First-principles data

* V2C (010)/Pd3B (110): r2SCAN+rVV10 separation work 4.51 J m-2, closest atomic contact across the interface 1.55 Å, contact potential -1.21 eV
* AgSb2F12 [P-1]: r2SCAN+rVV10 volume per atom 14 Å³/atom [observed: volume = 14.65 Å³/atom (diffraction)]
* YZr2Ga6 [P6/mmm]: r2SCAN meta-GGA interband contribution to ε_2 at 3 eV 17, interband contribution to ε_2 at 5 eV 13
* alpha-NaFeO2-type SrHfN2 [R-3m], biaxially strained by -1% in the (0001) plane: r2SCAN meta-GGA a-axis lattice constant 3.303 Å, c-axis lattice parameter 17.78 Å, density 8.724 g/cm3, average nearest-neighbor distance ⟨d_NN⟩ 2.333 Å, minimum first-shell distance around Sr 2.616 Å, d_max from Sr to its first coordination shell 2.616 Å [observed: unstrained SrHfN2 (R-3m): a = 3.345, c = 17.678 Å (powder X-ray diffraction)]
* F-43m AlP(110) on Fm-3m PbPo(110): r2SCAN+rVV10 separation work 0.580 J m-2, closest atomic contact across the interface 2.78 Å, interface dipole 0.826 eV
* C12H24Br2CaN6O7 [C2]: r2SCAN+rVV10 hole effective mass along the b axis 1.4 m₀
* YZr2Pb [Cmcm]: r2SCAN meta-GGA density of states at the Fermi energy 0.45 per eV per atom
* AgAlS2 [R3m]: DFT-LDA volume per atom 18 Å³/atom [observed: AgAlS2 (P3m1): volume = 18.14 Å³/atom (diffraction)]
* NiFeTa4O12 [Cmmm]: r2SCAN+U B/G ratio 2.26, longitudinal speed of sound 6.32 km s⁻¹, transverse sound velocity 3.33 km s⁻¹, average sound velocity 3.73 km s⁻¹, Θ_D 492 K, lower limit of lattice thermal conductivity 1.4 W/(m K)
* Mg2Ti3O8 [P31c]: r2SCAN+rVV10 density 3.77 g/cm3, signed distance to the hull of all other phases (positive above) 52 meV atom⁻¹, atomisation energy per atom 6.43 eV/atom
* CsPa2F11 [Ibam]: r2SCAN meta-GGA cesium electric field gradient (V_zz) -4.84 ×10²¹ V/m², (V_xx − V_yy)/V_zz at the Cs site 0.44, magnitude of C_Q(Cs) 0.402 MHz, highest-frequency Cs NQR line 0.084 MHz, protactinium electric field gradient (V_zz) 29.4 ×10²¹ V/m², (V_xx − V_yy)/V_zz at the Pa site 0.49
* Pr2USe5 [Pnma], (100) surface, ending in half a plane of Se over U: r2SCAN+rVV10 (remark: 4f levels left out) directionally averaged tensile surface stress -0.1 N/m
* Li2PbGeSe2S2 [C2]: r2SCAN meta-GGA electron effective mass m_n* (density of states) 1.5 m₀, effective density of states in the conduction band at 300 K 4.5e+19 cm⁻³, gap to the next-higher conduction band 0.41 eV, effective mass of holes 0.68 m₀, hole DOS effective mass 1.4 m₀, N_v at 300 K 4.2e+19 cm⁻³
* SrNi2SiGe [I4mm]: DFT (PBEsol) volume per atom 17 Å³/atom
* Pb5Zr4TiO15 [Cm], V_{Ti}: HSE06 hybrid DFT (remark: further charges may be stable) (+1/0) charge transition level above the VBM 0.68 eV, (+1/0) charge transition level below the CBM 3.32 eV, (0/−4) charge transition level above the VBM 1.09 eV, (0/−4) charge transition level below the CBM 2.91 eV
* Hg3ZnSe4 [I-42m]: r2SCAN+rVV10 theoretical energy band gap 0.0 eV
* CsB3O5 [P2_12_12_1]: r2SCAN meta-GGA elastic modulus c44 31.9 GPa, elastic modulus c55 23.6 GPa, elastic modulus c66 20.3 GPa
* Cm ScAl3N4(010) [wurtzite (11-20)] on C2/c Ta2O5(100): r2SCAN+rVV10 separation work 2.67 J m-2, closest atomic contact across the interface 1.84 Å, interface dipole -2.19 eV
* Ga2AlBSb4 [P3m1], -1% biaxial strain in the (0001) plane: HSE06 hybrid DFT density of states within about 0.2 eV of the Fermi energy 0.019 states/eV per atom, strain energy per atom 2.289 meV atom⁻¹, avg. in-plane stress (+ = tension) -1.421 GPa
* BaCa2Zn3O3S3 [R3]: DFT (PBEsol) speed of sound (longitudinal, polycrystalline) 5.178 km s⁻¹, speed of sound (shear waves, polycrystal) 2.772 km s⁻¹, Debye characteristic temperature from elastic data 351.7 K
* CaMgAu2 [P4/mmm], sheared by +1.2% between the [100] and [001] axes: HSE06 hybrid DFT density of states within about 0.2 eV of the Fermi energy 0.357 states/eV per atom, average Fermi velocity 8.761 10⁵ m/s, strain energy per atom 0.243 meV atom⁻¹, σ_shear 0.291 GPa
* Y2Bi2O7 [P2_1]: r2SCAN meta-GGA per-atom electron population of the occupied O(2p) states 5.0, mean energy of the filled oxygen 2p states measured from the valence band edge -3.40 eV
* NbIr3Ga2 [P4/mmm]: r2SCAN meta-GGA unscreened Drude plasma energy 6.09 eV, minimum Drude plasma frequency over polarization directions 6.00 eV, lowest plasmon energy 22.78 eV, total solar absorptance of an opaque surface 44 %, fraction of daylight transmitted by a 10-nm-thick film 19 %, width of the photon-energy range with hyperbolic dispersion 0.00 eV
* CaPt3Al5 [Pnma]: r2SCAN meta-GGA 3d-projected local density of states at the Fermi level per eV per calcium atom 0.34, 5d-projected local density of states at the Fermi level per eV per platinum atom 0.16, 3p-projected local density of states at the Fermi level per eV per aluminum atom 0.30
* BaPdP [P-6m2]: r2SCAN-L formation energy per atom -1.0 eV/atom
* InGaAl6Sb8 [Cm]: r2SCAN0 theoretical min. direct gap 2.050 eV
* MnGe [P6_3/mmc]: r2SCAN meta-GGA manganese electric field gradient (V_zz) -4.55 ×10²¹ V/m², (V_xx − V_yy)/V_zz at the Mn site 0.00, magnitude of C_Q(Mn) 36.3 MHz, highest-frequency Mn NQR line 10.9 MHz, germanium electric field gradient (V_zz) -1.86 ×10²¹ V/m², (V_xx − V_yy)/V_zz at the Ge site 0.02
* BiCuSe3 [C2/m]: r2SCAN+rVV10 magnitude of C_Q(Cu) 15.0 MHz, highest-frequency Cu NQR line 7.60 MHz
* La2RuAuN [P4/mmm]: r2SCAN meta-GGA elastic modulus c11 163 GPa, elastic modulus c12 58.6 GPa, elastic modulus c13 65.6 GPa, elastic modulus c33 338 GPa, elastic modulus c44 24.3 GPa, elastic modulus c66 31.1 GPa
* Ba3P6O6N8 [P-3], O_{i}: HSE06 hybrid DFT (+1/−2) charge transition level above the VBM 1.49 eV, (+1/−2) charge transition level below the CBM 4.54 eV
* CaLiP [P6_3/mmc]: HSE06 hybrid DFT volume per atom 19 Å³/atom
* KAgFeBr5 [C2/c]: r2SCAN+U+rVV10 nearest-neighbour bond length d(Fe–Br) 2.35 Å, nearest-neighbour bond length d(Ag–Br) 2.55 Å, nearest-neighbour bond length d(K–Br) 3.21 Å